In the gas phase, terbium has a first ionization potential of 5.86 eV as a free atom.

Dysprosium has a first ionization potential of 5.94 eV.

The first ionization potential of holmium is 6.02 eV.

What is the first ionization potential of erbium? It is 6.11 eV.